Computed values

Hf4GaGe (space group P4/mcc)
functional: r2SCAN meta-GGA
density: 12.22 g/cm³
energy above competing phases: 10 meV/atom
cohesive energy: 5.96 eV/atom
states at Fermi level: 0.58 per eV per atom

Sr<sub>3</sub>Ca<sub>3</sub>As<sub>4</sub>P<sub>2</sub> (space group P-62m, #189), hole carriers
functional: r2SCAN + spin-orbit coupling
remark: The undoped crystal's own electrons and holes change the coefficient by 10 μV/K or more up to 10¹⁹ per cm³ at 600 K and up to 10²⁰ at 900 K, and the second set's often at heavier doping and lower temperature too. Those values, of which some even have their sign reversed, hang on the gap, and on giving electrons and holes the same relaxation time. r2SCAN usually makes a gap too narrow. HSE06 gives these bands a gap of 0.65 eV
Seebeck coefficient at 600 K (doping 1e+18 per cm³): -55 μV/K
Seebeck coefficient at 600 K (doping 1e+19 per cm³): 303 μV/K
Seebeck coefficient at 600 K (doping 1e+20 per cm³): 169 μV/K
Seebeck coefficient at 600 K (doping 1e+21 per cm³): 59 μV/K

V<sub>4</sub>SiSe<sub>4</sub>S<sub>4</sub> (space group F-43m, #216)
functional: r2SCAN meta-GGA
density: 4.39 g/cm³
energy above competing phases: 25 meV/atom
cohesive energy: 4.48 eV/atom

ordered Cd<sub>0.4</sub>Zn<sub>0.6</sub>Te (space group I-4m2, #119)
functional: AM05
lowest optical phonon at the zone centre (negative if imaginary): 36.23 cm⁻¹

Na<sub>2</sub>AcIO<sub>6</sub> (space group P2<sub>1</sub>/c, #14)
functional: r2SCAN meta-GGA
distance to the next valence band: 0.00 eV

NaGdTiO4 (space group Pbcm)
functional: r2SCAN meta-GGA
net moment: 0.0 μB per atom

Ti5Si3 (space group I4/mcm)
functional: r2SCAN meta-GGA
elastic constant (C11): 310 GPa
elastic constant (C12): 56.9 GPa
elastic constant (C13): 91.1 GPa
elastic constant (C33): 193 GPa
elastic constant (C44): 90.1 GPa
elastic constant (C66): 103 GPa

C14H16MgN2O12 (space group P-1)
functional: r2SCAN+rVV10
mean Bader charge (N): 0.38 e
mean Bader charge (H): 0.37 e
mean Bader charge (Mg): 1.79 e
mean Bader charge (C): 0.28 e
mean Bader charge (O): -1.03 e

V2O5 (space group Pnma)
functional: HSE06 hybrid DFT
computed smallest direct gap: 3.692 eV
median energy of the optical transitions: 7.358 eV
measured: V2O5 (Pmmn): smallest direct gap = 2.3 eV (powder, diffuse reflectance)

HfPt5Al4 (space group P4/mmm)
functional: HSE06 hybrid DFT
volume: 15 Å³ per atom

Nb3Ru6AlNi2 (space group Immm)
functional: DFT (PBEsol)
energy of formation: -0.2 eV per atom

strontium zirconium selenide(101) slab (space group Pnma, #62), terminated by Se over Sr
functional: r2SCAN+rVV10
surface energy: 0.5 J/m²

CoNiCuSn (space group Pm, #6), (2+2) SL
functional: PET-OMat-S (machine-learned potential)
bulk modulus: 145 GPa

K<sub>2</sub>PtS<sub>2</sub> (space group Cmc2<sub>1</sub>, #36), under an applied pressure of 1 GPa
functional: r2SCAN meta-GGA
remark: without LO-TO splitting
top optical phonon: 357 cm⁻¹

SrMg<sub>2</sub>Ge<sub>2</sub> (space group I4/mmm, #139)
functional: r2SCAN meta-GGA
mean Bader basin volume (Sr): 20.7 Å³
mean Bader basin volume (Mg): 7.4 Å³
mean Bader basin volume (Ge): 40.7 Å³

Cu3VSe4 (space group P-43m), interstitial H
functional: r2SCAN with HSE06 band edges
unpaired electrons (charge +1): 0.00
unpaired electrons (charge 0): 1
unpaired electrons (charge -1): 0.00

Sc<sub>2</sub>RuZn<sub>4</sub> (space group P4/nmm, #129)
functional: DFT (PBEsol)
remark: without LO-TO splitting
top optical phonon: 300 cm⁻¹

Mg<sub>4</sub>CoNi(100) slab (space group F-43m, #216)
functional: r2SCAN meta-GGA
surface energy: 1.1 J/m²

V<sub>5</sub>B<sub>2</sub>Sb (space group I4/mcm, #140)
functional: r2SCAN meta-GGA
mean Bader basin volume (V): 10.6 Å³
mean Bader basin volume (B): 10.9 Å³
mean Bader basin volume (Sb): 23.6 Å³

Ga2Se2S (space group Cc), holes
functional: r2SCAN + spin-orbit coupling
Seebeck coefficient at 900 K (doping 1e+18 per cm³): 717 μV/K
Seebeck coefficient at 900 K (doping 1e+19 per cm³): 519 μV/K
Seebeck coefficient at 900 K (doping 1e+20 per cm³): 324 μV/K
Seebeck coefficient at 900 K (doping 1e+21 per cm³): 145 μV/K

C<sub>10</sub>H<sub>2</sub>CuF<sub>12</sub>O<sub>4</sub> (space group P-1, #2)
functional: rVV10
remark: without LO-TO splitting
top optical phonon: 3186 cm⁻¹

Pm-3m NdB6(111) on P63/mmc Nb4AlC3(0001)
functional: r2SCAN+rVV10
work of separation: 3.16 J/m²
shortest distance across: 2.28 Å
contact potential: -0.320 eV

caesium ferrate (space group Pnma, #62)
functional: r2SCAN+U
shear modulus: 12.4 GPa
Young's modulus: 32.0 GPa
Poisson ratio: 0.30
density: 4.36 g/cm³
hydrostatic bulk modulus: 26.0 GPa
universal anisotropy index: 0.00

Ca<sub>2</sub>LaVN<sub>4</sub> (space group Pmn2<sub>1</sub>, #31)
functional: r2SCAN meta-GGA
highest polar longitudinal frequency: 810 cm-1

CsAuPSe<sub>2</sub>S (space group C2/m, #12)
functional: r2SCAN+rVV10
shear modulus: 9.2 GPa
Young's modulus: 23.6 GPa
Poisson ratio: 0.28
density: 5.27 g/cm³
hydrostatic bulk modulus: 16.8 GPa
universal anisotropy index: 4.8

Ni<sub>4</sub>AuIn (space group F-43m, #216)
functional: r2SCAN meta-GGA
sizes of spin moments (with spin-orbit coupling, Ni): 0.50 μB
net spin moment (with spin-orbit coupling): 1.88 μB per formula unit

LaY<sub>5</sub>Se<sub>6</sub> (space group C2/m, #12)
functional: r2SCAN meta-GGA
daylight through a 10 nm film: 75 %
width of hyperbolic range: 0.00 eV
mean interband ε2 from 800 to 2500 nm: 3.9

Ca3Ti2Si4O14 (space group C2/c)
functional: r2SCAN+U shifted to the HSE06 gap
refractive index at long wavelengths: 1.76
electronic permittivity: 3.09
refractive index at 589 nm: 1.79
birefringence at long wavelengths: 0.074
birefringence at 589 nm: 0.104
onset of direct absorption at 1 per μm: 2.58 eV

tetragonal Sr₂FeSnO₆ (space group No. 123)
functional: r2SCAN meta-GGA
Curie Weiss temperature: 647 K

Sc<sub>3</sub>AlO<sub>6</sub> (space group R-3, #148)
functional: r2SCAN meta-GGA
density: 3.90 g/cm³
energy above competing phases: -1 meV/atom
cohesive energy: 6.99 eV/atom

EuNi<sub>2</sub>Si<sub>2</sub> (space group I4/mmm, #139)
functional: r2SCAN meta-GGA
unscreened plasma energy of free electrons: 3.98 eV
least unscreened plasma energy over polarisations: 3.41 eV
lowest plasmon: 16.57 eV
plasmonic quality −ε1/ε2 at 633 nm: 0.33
sunlight absorbed by an opaque piece: 41 %
daylight through a 10 nm film: 47 %

Ba<sub>2</sub>RuRhPb<sub>2</sub> (space group P-4m2, #115)
functional: r2SCAN meta-GGA
bulk modulus: 36 GPa